- PbBi2Se4 [R-3m]: rev-vdW-DF2 (remark: without spin-orbit coupling) computed E<sub>g</sub> 0.30 eV [measured: band gap = 0.32 eV]
- CdHgBe2Te4 [P3m1]: PBEsol+SOC computed E<sub>g</sub> 0.24 eV
- Hf1 O40 S8 Sn7 [#2]: r²SCANh computed E<sub>g</sub> 4.77 eV
- Al5 Co2 Ni2 Pt1 [#160]: HSE06 computed E<sub>g</sub> 0.00 eV
- Be2 S4 Se1 Zn3 [#119]: evGW0@r²SCAN computed E<sub>g</sub> 4.28 eV
- Bi1 In1 Mg1 [#216], under 3 GPa: HSE06 computed E<sub>g</sub> 0.00 eV
- As1 Bi1 Ca2 Mg1 [#36]: HSE06 computed E<sub>g</sub> 1.11 eV
- As1 N1 O1 [#24]: r²SCAN+D3(BJ) computed E<sub>g</sub> 2.99 eV
- Mg1 O6 W1 Zn2 [#146]: M06-SX computed E<sub>g</sub> 4.76 eV
- inverse spinel NiFe2O4 [Imma], on the r2SCAN+U structure: PBEsol+DMFT at 600 K, paramagnetic computed E<sub>g</sub> 4.40 eV
- K1 P1 Sn1 [#160]: r²SCAN+rVV10 computed E<sub>g</sub> 1.14 eV
- Cu<sub>2</sub>CdSnTe<sub>2</sub>S<sub>2</sub> [#121], disordered solid solution: HSE06 computed E<sub>g</sub> 0.77 eV
- O5 Ra4 Rb1 [#12]: r2SCAN computed E<sub>g</sub> 0.00 eV
- Ca1 Cd3 Se4 [#215]: DD-r²SCANH with spin-orbit coupling computed E<sub>g</sub> 2.51 eV
- As1 Cu1 O1 Th1 [#129]: r2SCAN computed E<sub>g</sub> 0.00 eV
- Mo1 Nb1 Si4 V2 [#25]: HSE06 computed E<sub>g</sub> 0.00 eV
- Sr3Ni2CmO8 [Amm2]: HSE06 computed E<sub>g</sub> 0.00 eV
- Al3 Co2 Fe3 [#160]: r2SCAN computed E<sub>g</sub> 0.00 eV
- F1 In1 Se1 [#12]: rSCAN computed E<sub>g</sub> 1.39 eV
- Al2 Au4 Mg1 Y1 [#166]: r2SCAN computed E<sub>g</sub> 0.00 eV
- rhombohedral Sb<sub>2</sub>Te<sub>3</sub>: rev-vdW-DF2 computed E<sub>g</sub> 0.00 eV [measured: band gap = 0.3 eV (300 K)]
- Ag1 Gd1 Sr1 Te3 [#63]: HSE06 computed E<sub>g</sub> 1.42 eV
- MnRhNiGa [Pmmm]: HSE06 computed E<sub>g</sub> 0.00 eV
- Li1 Na1 Ra1 Se4 Sn1 [#82], (001) biaxial strain, ε = -0.8%: PBEsol computed E<sub>g</sub> 1.90 eV
- Ag1 Al1 Sc1 Zn1 [#216], +3% biaxial strain in (001), no Poisson relaxation: OFR2 computed E<sub>g</sub> 0.00 eV
- Cl1 Mo1 S3 Se1 [#2]: HSE06 computed E<sub>g</sub> 2.18 eV
- Ba1 Cd2 P2 [#164], (11-20) biaxial strain, ε = +3%: PBEsol computed E<sub>g</sub> 0.45 eV [measured: unstrained Ba1 Cd2 P2 (P-3m1): band gap = 1.46 eV (powder, photoluminescence)]
- D022 VPd<sub>3</sub>, (001) biaxial strain, ε = -1%: HSE06 computed E<sub>g</sub> 0.00 eV
- KFeAlH6 [Imma]: HSE06 computed E<sub>g</sub> 2.74 eV
- Bi4TeS5 [Pmn21]: r²SCAN+rVV10 computed E<sub>g</sub> 1.17 eV
- LiBiS2 [R-3m]: r²SCAN+rVV10 computed E<sub>g</sub> 1.71 eV
- Ba1 Cl1 Se1 [#71]: HSE06 computed E<sub>g</sub> 2.16 eV